Simulation summary

## Ga2SnTe (I-42d)
PET-OMat-S (machine-learned potential) results
elastic stiffness coefficient c<sub>44</sub>: 24.38 GPa
Poisson's ratio (Hill): 0.270

## ZrPt<sub>3</sub>Se<sub>6</sub>Te<sub>2</sub> (P3m1)
r²SCAN+rVV10 results
E<sub>f</sub>: -0.7 eV atom⁻¹

## TaMoCSe<sub>2</sub> (P3m1)
r²SCAN+D3(BJ) results
N(E) within ~0.2 eV of E<sub>F</sub>: 0.401 states/eV per atom

## alpha-Al<sub>2</sub>O<sub>3</sub>, C–Cu complex (C<sub>O</sub>–Cu<sub>i</sub>)
HSE06 results
remark: a level of C_O–Cu_i may be missing
magnetic moment (q = 0): 1 μ_B
magnetic moment (q = -1): 0 μ_B

## GeCl<sub>3</sub> (R-3)
CHGNet 0.3.0+D3(BJ) (machine-learned potential) results
mean atomic volume: 29 A^3/atom

## Mo<sub>2</sub>CrS<sub>2</sub>Se<sub>4</sub> (P3m1), (0001) plane strained biaxially by -2%
LDA results
remark: not the ground state; doubtful
strain energy per atom: 11.71 meV atom⁻¹
average in-plane normal stress (+ tensile, − compressive): -5.167 GPa

## Zr<sub>5</sub>RuSb<sub>3</sub>(0001) slab (P6<sub>3</sub>/mcm)
r²SCAN results
surface energy: 1.3 J/m2

## NiMnCr<sub>2</sub>O<sub>6</sub> (R3)
r²SCAN+U and HSE06 results
remark: signs depend on the cell's orientation
piezoelectric modulus e<sub>11</sub>: 0.22 C/m²
piezoelectric modulus e<sub>14</sub>: 0.10 C/m²
piezoelectric modulus e<sub>15</sub>: 0.18 C/m²
piezoelectric modulus e<sub>22</sub>: 0.07 C/m²
piezoelectric modulus e<sub>31</sub>: 0.01 C/m²
piezoelectric modulus e<sub>33</sub>: 0.06 C/m²

## Fd-3m HfW2(110) on R32 Ga7Te10(01-12)
r²SCAN+rVV10 with HSE06 band edges results
remark: this method failed a lab check: a barrier's change between two metals on one substrate
n-type SBH: 0.92 eV
p-type SBH: 0.57 eV

## La<sub>2</sub>YAg<sub>2</sub>Al<sub>7</sub> (R-3m)
r²SCAN results
ρλ figure of merit along the worst transport axis: 34.1 ×10⁻¹⁶ Ω m²

## Eu<sub>2</sub>AmMoO<sub>6</sub> (P-1)
r²SCAN+U results
minimum Mo–O interatomic distance: 2.03 angstrom
minimum Am–O interatomic distance: 2.22 angstrom
minimum Eu–O interatomic distance: 2.41 angstrom

## Ba<sub>2</sub>NiWO<sub>6</sub> (Fm-3m)
AM05 results
unit-cell edge length a: 8.016 angstrom
measured: a = 8.075 Å (polycrystal, powder X-ray diffraction)

## TiSnO<sub>3</sub> (I4/m), O monovacancy (V<sub>O</sub>), Wyck. 8h, x/a = 0.05, y/b = 0.76, z/c = 0, allowed chemical potentials that minimize the defect's E<sub>f</sub>
r²SCAN+rVV10 with HSE06 band edges results
remark: further charges may be stable; By its imaginary polar vibration the perfect crystal would distort at 0 K, and these numbers are for the undistorted form
formation energy (E<sub>F</sub> = E<sub>g</sub>/2): 0.89 eV

## Ag<sub>2</sub>BeSiSe<sub>4</sub> (I-4), Se monovacancy (V<sub>Se</sub>)
r²SCAN with HSE06 band edges results
(+2/0) defect level above the top of the valence band: 0.55 eV
(+2/0) defect level below the bottom of the conduction band: 1.89 eV
(0/−1) defect level above the top of the valence band: 2.02 eV
(0/−1) defect level below the bottom of the conduction band: 0.42 eV
(−1/−2) defect level above the top of the valence band: 2.29 eV
(−1/−2) defect level below the bottom of the conduction band: 0.15 eV

## K<sub>6</sub>PuO<sub>6</sub> (R-3)
r²SCAN results
minimum Pu–O interatomic distance: 2.10 angstrom
minimum K–O interatomic distance: 2.62 angstrom

## Sr2Pt6GeAs (C2/m)
r²SCAN results
mean atomic volume: 21 A^3/atom

## LiTlSnS<sub>2</sub> (C2/m)
r²SCAN+rVV10 results
hole effective mass at 20° from [10−1]: 0.15 m0
hole effective mass at 7° from [101]: 0.83 m0
effective mass of holes in the b direction: 1.1 m0

## Cd<sub>2</sub>HgSeTe<sub>2</sub> (P3m1), Sb dopant on a Se site (Sb<sub>Se</sub>) (site 1 of 2), sublattice concentration 1/6
PET-OMAD-S (machine-learned potential) results
energy of substitution: 1.7 eV

## NdUH<sub>2</sub>Br<sub>4</sub> (P-6m2)
r²SCAN+rVV10 results
m<sub>n</sub>* parallel to the (001) plane: 8.3 m0

## NbWMo<sub>2</sub> (P4/mmm)
r²SCAN results
density of states at the Fermi energy: 0.46 per eV per atom

## SnBr<sub>2</sub> (P6<sub>3</sub>/m)
r²SCAN+rVV10 results
effective mass of holes in the a–b plane: 5.4 m0
hole effective mass along the c axis: 1.2 m0

## CoGeTe(010) slab (Pbca), terminated by Ge over Co, from the bulk band edges
HSE06 results
surface IP: 5.2 eV

## InNb<sub>3</sub>O<sub>9</sub> (P2<sub>1</sub>)
r²SCAN results
remark: signs depend on the cell's orientation
piezoelectric modulus e<sub>14</sub>: 0.30 C/m²
piezoelectric modulus e<sub>16</sub>: -0.08 C/m²
piezoelectric modulus e<sub>21</sub>: 1.68 C/m²
piezoelectric modulus e<sub>22</sub>: 4.41 C/m²
piezoelectric modulus e<sub>23</sub>: 0.39 C/m²
piezoelectric modulus e<sub>25</sub>: 0.08 C/m²

## SrY<sub>2</sub>O<sub>4</sub> (Pnma), for T = 300 K
r²SCAN results
a-axis lattice thermal conductivity: 3.1 W/m-K
κ<sub>lat</sub> (b axis): 7.2 W/m-K
c-axis lattice thermal conductivity: 2.9 W/m-K
measured: thermal conductivity 7.6 W/(m K) (polycrystal, 300 K, 98.8% dense, laser flash), thermal conductivity 7.6 W/(m K) (polycrystal, 99% dense, 300 K, laser flash with DSC heat capacity)

## CrFe<sub>2</sub>Zn (Cmm2)
r²SCAN results
μ_0M_s: 1.08 T
spin polarisation P(E<sub>F</sub>): 15 %

## Sb<sub>2</sub>Te<sub>5</sub> (C2/m)
MACE-MPA-0+D3(BJ) (machine-learned potential) results
remark: doubtful: it relaxed to a cell whose proportions differ from the given one's by over 8%
Hill shear modulus: 9.41 GPa
Hill-averaged Young's modulus: 24.83 GPa
Poisson's ratio (Hill): 0.319

## NaInWF6 (P-31c)
r²SCAN+U results
effective mass of holes in the a–b plane: 2.4 m0
hole effective mass along the c axis: 1.6 m0

## Sb3SiSe6 (R3), wavelength: 1400, thickness: 10
r²SCAN results
minimum plasma energy over polarizations: 1.88 eV
principal plasma energy ratio ħω_p,mid/ħω_p,max: 1
optical reflectivity at a wavelength of 1400 nm: 42 %
Q<sub>LSP</sub> (−ε′/ε″) at 1400 nm: 0.00
CIELAB lightness: 72
red–green coordinate a*: 1

## BiIn<sub>2</sub>IrO<sub>8</sub> (Cmmm)
r²SCAN results
first-order pressure coefficient of the electronic gap: 0.7 meV/GPa
calculated band gap volume deformation potential: -0.12 eV
calculated logarithmic volume derivative of the minimum direct bandgap: -0.18 eV
slope of ln(magnetic moment) vs. ln(volume): 0.29
inverse volume compressibility: 165 GPa

## BaSm2PtO5 (P4/mbm), interstitial H
HSE06 results
remark: further charges may be stable; 4f levels left out
(+1/−1) defect level above the top of the valence band: 2.84 eV
(+1/−1) defect level below the bottom of the conduction band: 1.05 eV

## Ba3CaAu (Pm-3m)
r²SCAN results
barium 5d density of states at the Fermi energy per eV per barium atom: 0.73
calcium 3d density of states at the Fermi energy per eV per calcium atom: 0.50
gold 5d density of states at the Fermi energy per eV per gold atom: 0.025

## hexagonal La₃ZnAlS₇ (lanthanum zinc aluminum sulfide) (P6₃)
r²SCAN results
remark: signs depend on the cell's orientation
ionic part of the EO coefficient r<sub>33</sub>: 0.94 pm/V
ionic part of the EO coefficient r<sub>13</sub>: -0.97 pm/V
ionic part of the EO coefficient r<sub>51</sub>: 0.03 pm/V
ionic part of the EO coefficient r<sub>41</sub>: -0.16 pm/V